Cs3BaNi2F9 (#164); r²SCAN+U; E_f: -2.94 eV per atom
Na2Ba (#194); GGA-PBEsol; average volume per atom: 43.6 A^3/atom [experimental value: volume = 47.33 Å³/atom (diffraction)]
Ra2InRuO6 (#225); r2SCAN meta-GGA; Weiss temperature θW: -150 K
SbOF (P21/c); r²SCAN+rVV10; in-plane electron effective mass: 0.91 mₑ; electron effective mass for density of states calculations: 2.9 mₑ; CB effective density of states at 300 K: 1.2e+20 cm⁻³; energy difference between the first and second conduction bands: 0.02 eV; effective mass of holes: 2.0 mₑ; in-plane mh*: 1.6 mₑ
novgorodovaite (Ca2(C2O4)Cl2·2H2O); r2SCAN meta-GGA; unsigned quadrupole coupling constant (QCC) of H: 0.245 MHz; highest zero-field quadrupole resonance frequency of the H nuclei: 0.190 MHz; principal EFG component Vzz at the C site: 3.80 ×10²¹ V/m²; C quadrupolar asymmetry parameter ηQ: 0.31; principal EFG component Vzz at the Cl site: 1.98 ×10²¹ V/m²; Cl quadrupolar asymmetry parameter ηQ: 0.88
Rb3Ag2Br7 (#139); r²SCAN+rVV10; real part ε1 of the complex permittivity for 633 nm light: 0.05; absorptive part ε2 of the complex permittivity for 633 nm light: 1.0
Ag3ZrF8 (#221); r2SCAN meta-GGA; C_abs/V of a small sphere in water (400–700 nm): 2.5 μm²/μm³; C_abs/V of a small sphere in water (700–1350 nm): 0.48 μm²/μm³
Cs2CuHgBr6 (#139); r²SCAN+rVV10; in-plane (ab) hole effective mass: 2.1 mₑ; hole mass parallel to the c-axis: 3.9 mₑ
CuAuAl2Se4 (#82), at 4 GPa; GGA-PBEsol; calculated energy band gap: 0.75 eV
9R perovskite barium metasilicate, K_Ba, site 6c at 0 0 0.21; r²SCAN with HSE06 band edges (remark: further charges may be stable); zero-phonon line (ZPL) for electron capture at q = 0: 4.40 eV; Franck-Condon shift dFC for capture of an electron by a center of charge 0: 1.36 eV; mean phonon energy Eph for capture of an electron by the 0 charge state: 80 meV; lower bound on the Huang–Rhys factor S for electron capture in charge state 0: 17.0; classical CC-diagram barrier to nonradiative electron trapping by a defect of charge 0: 1.70 eV; emission peak energy for radiative electron capture in charge state 0: 3.04 eV
BiSb3Te6 (R-3m); HSE06 + spin-orbit coupling; thermopower S (undoped, T = 300 K): 39 μV/K; thermopower S (undoped, T = 600 K): 48 μV/K; thermopower S (undoped, T = 900 K): 38 μV/K
βI-lithium cobalt silicate; HSE06 hybrid DFT; calculated energy band gap: 5.03 eV
D023 hafnium trialuminide; r2SCAN meta-GGA; avg. Im ε_inter for λ from 800 to 2500 nm: 26
SrSi23 (Pm-3n); r2SCAN meta-GGA; electron occupation of the 3p subshell per silicon atom: 2.8; occupied Si 3p band center relative to the Fermi level: -4.53 eV
Sr2ZnAl7 (P-4m2); r2SCAN meta-GGA; unsigned quadrupole coupling constant (QCC) of Zn: 10.5 MHz; highest zero-field quadrupole resonance frequency of the Zn nuclei: 3.16 MHz
B2 TiCo (#221); PBE0; elastic constant C33: 284 GPa; elastic constant C44: 118 GPa; elastic constant C66: 118 GPa [experimental value: C44 = 68 GPa (rectangular parallelepiped resonance)]
Ca2Au2Zn3 (C2/m); r2SCAN meta-GGA; modulus of rigidity: 23.0 GPa; Young's modulus: 61.6 GPa; Poisson ratio: 0.34; crystallographic density Dx: 7.88 g/cm^3; B: 60.6 GPa; universal anisotropy: 1.8
AuIn2Bi (#166); r²SCAN+rVV10; E_f: -0.19 eV per atom
Nb3B2 (#127); PET-OMat-S (machine-learned potential); E_f: -0.63 eV per atom
Fe6Pd12Pt (#148); r2SCAN meta-GGA; DOS(EF) (with SOC): 0.66 per eV per atom
InAl2P2N (Imm2); GGA-PBEsol; Voigt–Reuss–Hill shear modulus: 48.97 GPa; E_VRH: 126.3 GPa; Poisson's ratio νH in the Hill approximation: 0.289; Vickers hardness HV from an empirical formula: 7.395 GPa; longitudinal sound speed in the polycrystalline material: 6.659 km s⁻¹
MgCo6AsP3 (Amm2); r2SCAN meta-GGA; electron occupation of the 3d subshell per cobalt atom: 8.0; occupied Co 3d band center relative to the Fermi level: -2.24 eV; electron occupation of the 4s subshell per arsenic atom: 1.6; occupied As 4s band center relative to the Fermi level: -12.50 eV; electron occupation of the 4p subshell per arsenic atom: 3.8; occupied As 4p band center relative to the Fermi level: -5.03 eV
Rb2Tl2HgBr6 (#12); r²SCAN+rVV10; principal EFG component Vzz at the Rb site: -2.24 ×10²¹ V/m²; Rb quadrupolar asymmetry parameter ηQ: 0.99; unsigned quadrupole coupling constant (QCC) of Rb: 7.22 MHz; highest zero-field quadrupole resonance frequency of the Rb nuclei: 4.16 MHz; principal EFG component Vzz at the Tl site: 3.80 ×10²¹ V/m²; Tl quadrupolar asymmetry parameter ηQ: 0.28
Hg3BeS4 (I-42m), (001) surface, ending in half a plane of Hg over 2 S; r2SCAN meta-GGA; surface energy per unit area: 0.29 J/m^2
V5Sn (#65); r2SCAN meta-GGA; ⟨q_Bader⟩(V): 0.20 e; ⟨q_Bader⟩(Sn): -0.99 e
Li2CaTa2O7 (Cmcm); r2SCAN meta-GGA (remark: has imaginary modes); wavenumber of the most imaginary phonon mode: -99 cm-1; highest phonon frequency ω_max: 932 cm-1; highest zone-center longitudinal optical phonon frequency: 932 cm-1
FeCoC (#10), spins up-up-down-down; GGA-PBEsol; largest local magnetic moment (spin contribution): 1.215 μ_B; total energy with respect to the ferromagnetically initialised state: 30.17 meV per Fe atom; density of states within about 0.4 eV of the Fermi energy: 1.056 states/eV per atom
MS2-lithium monoboride (#194); r2SCAN meta-GGA; crystallographic density Dx: 1.29 g/cm^3; signed distance to the hull of all other phases (positive above): 41 meV atom⁻¹; cohesive energy per atom: 4.08 eV per atom; electronic density of states at the Fermi level N(EF): 0.15 per eV per atom
Ca2MnAlSe5 (Cmc21), at 300 K; r2SCAN meta-GGA; phonon frequency below which 50% of the heat is carried for a grain size of 100 nm: 54 cm-1; phonon frequency below which 90% of the heat is carried for a grain size of 100 nm: 140 cm-1
Pd3Pt2Au (#123); r2SCAN meta-GGA; B0: 202 GPa
NaLa6OsI12 (#148), (10-11) facet, top layer a half layer of Na, then I; r²SCAN+rVV10; surface energy per unit area: 0.23 J/m^2
I4/mcm TiSb2(101) on Fm-3m Co2MnSi(110); r²SCAN+rVV10; separation work: 2.45 J/m^2; minimum interfacial distance: 2.45 Å; junction contact potential: -0.39 eV